Simulation summary

Q: What does r2SCAN give for Ga2Au2Ni (No. 11)?
A: The shear modulus is 34.4 GPa, the elastic modulus is 94.5 GPa, the Poisson's ratio is 0.38, the ρ_calc is 12.3 g/cm3, the bulk modulus B is 126 GPa and the universal elastic anisotropy index is 1.4.

Q: What does HSE06 give for the (10-1) surface of YIrO4 (P21/c) (ending in 2 O over O, from the bulk band edges)?
A: The surface ionization potential is 6.71 eV.

Task: estimate the r2SCAN result for LaLiF4 (No. 88).
Answer: calculated band gap 7.56 eV

Q: What does HSE06 give for the Vac_{O}-N_{O} complex in cubic Y2O3 (No. 206)?
A: The metastable (4+/3+) charge transition level above the VBM is 1.50 eV, the metastable (4+/3+) charge transition level below the CBM is 4.16 eV, the metastable (3+/2+) charge transition level above the VBM is 1.38 eV and the metastable (3+/2+) charge transition level below the CBM is 4.28 eV.

Q: What does r2SCAN give for Mn3CrV2 (No. 123)?
A: The electric field gradient V_zz at V is 0.69 ×10²¹ V/m², the V-site field-gradient asymmetry parameter is 0.00, the modulus of the vanadium nuclear quadrupole coupling e²Qq/h is 0.867 MHz, the frequency of the uppermost V NQR line is 0.186 MHz, the electric field gradient V_zz at Cr is -1.83 ×10²¹ V/m² and the Cr-site field-gradient asymmetry parameter is 0.00.

Q: What does HSE06 give for LiRbTeCl6 (No. 149)?
A: The calculated band gap is 3.87 eV.

Task: estimate the r2SCAN result for MgAuGa5 (P4/mmm).
Answer: color coordinate L* 90, a* coordinate in CIELAB color space 1, CIELAB b* -3 and C* 3

Q: What does r2SCAN give for TiSi3O8 (No. 10) (+1.5% biaxial strain parallel to (001))?
A: The lattice constant a is 4.349 angstrom, the b is 2.773 angstrom, the c is 8.530 angstrom, the ρ_calc is 4.199 g/cm3, the average nearest-neighbor distance is 1.809 angstrom and the d_min(O–first shell) is 1.786 angstrom.

Q: What does BEEF-vdW give for Al4CdCaGe2 (No. 166)?
A: The volume is 22.1 Å³/atom.

Q: What does revTPSS give for cubic BaF2 (Fm-3m)?
A: The shear modulus (isotropic average) is 24.9 GPa, the orientation-averaged Young's modulus is 65.1 GPa, the Poisson's ratio (polycrystalline average) is 0.307, the elastic tensor component C11 is 89.4 GPa, the elastic tensor component C12 is 39.9 GPa and the elastic tensor component C13 is 39.9 GPa.
As measured, it has a shear modulus of 25.2 GPa (295 K, Hill average of single-crystal elastic constants), a Young's modulus of 65.8 GPa, a Poisson's ratio of 0.303 (fluorite, single crystal, 295 K, Hill average of single-crystal constants, ultrasonic pulse), a C11 of 89.1 GPa (single crystal, 300 K, adiabatic) and a C12 of 41.12 GPa (300 K, ultrasonic pulse-echo).

Task: estimate the r2SCAN result for pyrochlore Sc2Si2O7 (No. 227).
Answer: shortest Si–O bond length 1.78 angstrom and shortest Sc–O bond length 2.01 angstrom

Task: estimate the r2SCAN result for pentlandite-type RhCo8S8.
Answer: formation energy from the elements -0.48 eV/atom

Task: estimate the r2SCAN result for KSr2TaO5 (Immm).
Answer: energy above the convex hull 4 meV per atom, cohesive energy E_c 5.95 eV/atom, ρ_calc 5.54 g/cm3 and DFT+SOC formation energy -2.991 eV/atom

Task: estimate the r2SCAN result for MgGaAlO4 (P4122).
Answer: average LO phonon energy 90 meV

Task: estimate the PBEsol result for PdGdSb (No. 186).
Answer: formation energy from the elements -1.12 eV/atom

Task: estimate the r2SCAN result for monoclinic YbO2H.
Answer: occupation n_5d per Yb atom 1.2, DOS-weighted average of E − E_VBM over occupied Yb 5d states -3.17 eV, occupation n_4f per Yb atom 13, DOS-weighted average of E − E_VBM over occupied Yb 4f states -1.47 eV, occupation n_2p per O atom 4.9 and DOS-weighted average of E − E_VBM over occupied O 2p states -2.86 eV